RhSb3 (Im-3): calculated and measured properties

Lattice constant a
- calculated, PBE0: 9.247 Å
- calculated, r2SCAN-L: 9.37 Å
- calculated, r2SCAN+D4: 9.276 Å
- calculated, vdW-DF3-opt2: 9.327 Å
- calculated, PBEsol: 9.248 Å
- calculated, PBE: 9.374 Å
- calculated, LAK: 9.498 Å
- calculated, HSE06+D3: 9.121 Å
- calculated, LDA: 9.184 Å
- calculated, HSEsol: 9.179 Å
- calculated, r2SCAN+D3: 9.262 Å
- calculated, r2SCANh: 9.272 Å
- calculated, HSE06: 9.25 Å
- calculated, r2SCAN: 9.312 Å
- measured: 9.232 Å (skutterudite, 298 K)
- measured: 9.229 Å
- measured: 9.23 Å (CoAs3 type)

Formation energy
- calculated, HSEsol: -0.584 eV/atom
- calculated, PBE+D3: -0.381 eV/atom
- calculated, r2SCAN: -0.443 eV/atom
- calculated, r2SCAN+D4: -0.438 eV/atom
- calculated, HSE06: -0.57 eV/atom
- calculated, r2SCAN, corrected for spin-orbit coupling: -0.438 eV/atom
- calculated, r2SCAN+rVV10, corrected for spin-orbit coupling: -0.431 eV/atom
- calculated, BEEF-vdW: -0.332 eV/atom
- calculated, PBE0: -0.598 eV/atom
- calculated, LDA: -0.418 eV/atom
- calculated, PBE: -0.384 eV/atom
- calculated, r2SCANh: -0.518 eV/atom
- calculated, PET-OMat-S+D3(BJ) (machine-learned potential): -0.374 eV/atom
- calculated, PBEsol: -0.406 eV/atom
- measured: -135.2 kJ/mol, or -0.3503 eV/atom (formation enthalpy, powder, high-temperature direct synthesis calorimetry)
- measured: -140 kJ/mol, or -0.35 eV per atom (formation enthalpy, by direct synthesis calorimetry)

Density
- calculated, r2SCAN: 7.71 g/cm³
- calculated, PBEsol: 7.864 g/cm³
- calculated, PBE: 7.55 g/cm³
- calculated, OFR2: 7.85 g/cm³
- calculated, LDA: 7.987 g/cm³
- calculated, r2SCAN+rVV10: 7.79 g/cm³
- measured: 7.9 g/cm³ (skutterudite, 298 K, X-ray density)
- measured: 7.96 g/cm³ (X-ray density)

Bulk modulus
- calculated, RPBE: 82 GPa
- calculated, PBEsol: 100.3 GPa
- calculated, BEEF-vdW: 79.5 GPa
- calculated, HSEsol: 111 GPa
- calculated, r2SCAN: 97.4 GPa
- calculated, HSE06: 102 GPa
- calculated, PBE0: 105 GPa
- calculated, B3LYP: 85.5 GPa
- calculated, BLYP: 71.5 GPa
- calculated, PET-OMAD, Reuss's bound at 300 K, on a structure that the potential relaxed and DFT didn't: 86.3 GPa
- calculated, OFR2: 102 GPa
- calculated, LDA: 106 GPa
- calculated, revPBE: 83.8 GPa
- calculated, r2SCAN+D4: 101 GPa
- measured: 95 GPa (skutterudite)

Volume
- calculated, SCAN: 24.76 Å³/atom
- calculated, PBEsol, at 300 K with vibrations, on the crystal relaxed again in that: 24.89 Å³/atom
- calculated, LDA: 24.34 Å³/atom
- calculated, r2SCAN+D3: 24.83 Å³/atom
- calculated, PBE0: 24.71 Å³/atom
- calculated, revPBE: 26.13 Å³/atom
- calculated, r2SCAN, at 300 K with vibrations: 25.41 Å³/atom
- calculated, r2SCAN+D4: 24.94 Å³/atom
- calculated, BLYP: 27.44 Å³/atom
- calculated, PBEsol: 24.72 Å³/atom
- calculated, MS2: 24.9 Å³/atom
- calculated, vdW-DF-cx: 24.93 Å³/atom
- calculated, PET-MAD-S 1.6 (machine-learned potential): 25.15 Å³/atom
- calculated, HSE06: 24.74 Å³/atom
- measured: 24.59 Å³/atom (diffraction)

Thermal expansion at 300 K
- calculated, PBEsol: 7.2 10⁻⁶/K
- calculated, PBEsol, quasi-harmonic to first order: 6.9 10⁻⁶/K
- measured: 12.7 10⁻⁶/K (skutterudite)